Computed values

At the r2SCAN level, KAgO (space group I4/mmm) shows a cell volume per atom of 22.0 Å³/atom. In experiments on it, the volume is 22.40 Å³/atom (diffraction).
At the HSE06 level, triclinic C14H18Br2At2N2 (space group P-1) (-1.5% uniaxial strain parallel to [100]) shows a computed E_gap of 3.55 eV.
At the r2SCAN+U level, rhombohedral FeAl(BO3)2 (space group R-3) shows an energy offset ΔE to the next same-spin valence band of 0.01 eV.
At the r2SCAN+U level, KLiPuBr5 (space group C2/c) shows an average volume of potassium atoms by Bader partitioning of 23.9 Å3, an average volume of lithium atoms by Bader partitioning of 4.0 Å3, an average volume of plutonium atoms by Bader partitioning of 21.6 Å3 and an average volume of bromine atoms by Bader partitioning of 44.8 Å3.
At the r2SCAN+rVV10 with HSE06 band edges level, the O self-interstitial in orthorhombic Zn(NH3)CO3 (space group Pna21) shows a no. of unpaired e⁻ (charge +1) of 1, a no. of unpaired e⁻ (charge 0) of 0.00, a no. of unpaired e⁻ (charge -1) of 1 and a no. of unpaired e⁻ (charge -2) of 0.00.
According to r2SCAN, tetragonal GdY3Ag4 (space group P4/mmm) has a N(E_F) of 0.56 per eV per atom.
According to r2SCAN with spin–orbit coupling, holes in elpasolite Cs2NaErCl6 has a maximum PF/τ at 300 K of 25 ×10¹⁰ W/(m K² s), a maximum PF/τ at 600 K of 37 ×10¹⁰ W/(m K² s) and a maximum PF/τ at 900 K of 42 ×10¹⁰ W/(m K² s).
At the LDA level, Pt2NiSn (space group P4/mmm) shows a softest optical mode frequency at q = 0 (negative if unstable) of 80.54 1/cm.
According to r2SCAN+U, FeIn2SbO7 (space group Imma) has a bulk/shear modulus ratio of 2.35, a compressional wave velocity of 6.63 km s⁻¹, a shear wave velocity of 3.45 km s⁻¹, a v_m of 3.86 km s⁻¹, a characteristic Debye temperature Θ of 508 K and a κ_min of 1.5 W/mK.
According to r2SCAN shifted to the HSE06 gap, orthorhombic CaZrO3 (space group Cmcm) has a refractive index extrapolated to infinite wavelength of 2.00, an ε_∞ of 3.99, an index of refraction at 589 nm of 2.03, a birefringence Δn at long wavelengths of 0.096, a birefringence at 589 nm of 0.104 and an Abbe number of 38. Measurements on CaZrO3 (orthorhombic perovskite, Pnma) find a refractive index of 2.06 (at 589 nm, greatest principal value).
According to diffusion Monte Carlo on cohesion (with LDA's fixed nodes, against r2SCAN), cotunnite-type CaH2 (space group Pnma) has a DMC correction to the cohesive energy of -0.07 eV atom⁻¹.
According to r2SCAN, monoclinic CaV2O6 (space group C2/m) has a frequency of the highest phonon mode of 1050 1/cm, a frequency of the highest longitudinal optical (LO) mode at the Γ point of 1050 1/cm, a phonon band center of 401 1/cm, a Debye temperature θ_D from the average phonon frequency of 769 K, a largest phonon DOS gap of 57 1/cm and a ZPE of 74.5 meV atom⁻¹.